Simulation summary

When orthorhombic Bi2Se3 (space group Pnma, orthorhombic) is calculated with r2SCAN+rVV10, the bulk modulus −V(∂P/∂V) is 28.3 GPa. In the lab, Bi2Se3 (R-3m) shows a bulk modulus of 32.9 GPa (powder, equation-of-state fit).
We ran DFT (r2SCAN) on GaNb3(PO4)6 (space group R3, rhombohedral) and found that its bulk modulus −V(∂P/∂V) is 68.3 GPa.